At the r²SCAN+rVV10 level, CaYBiSe4 in Pnma shows a volume of 27.3 A^3/atom.
At the r²SCAN+D3(BJ) level, HfTiNbSe6 in R3 shows a volume of 22.9 A^3/atom.
At the DFT (r2SCAN) level, YHf3Fe8 in R3m shows a volume of 15.0 A^3/atom.
According to hybrid DFT (HSE06), CoTa2O6 in P42/mnm has a volume of 11.4 A^3/atom. As measured, it has a volume of 11.43 Å³/atom (diffraction).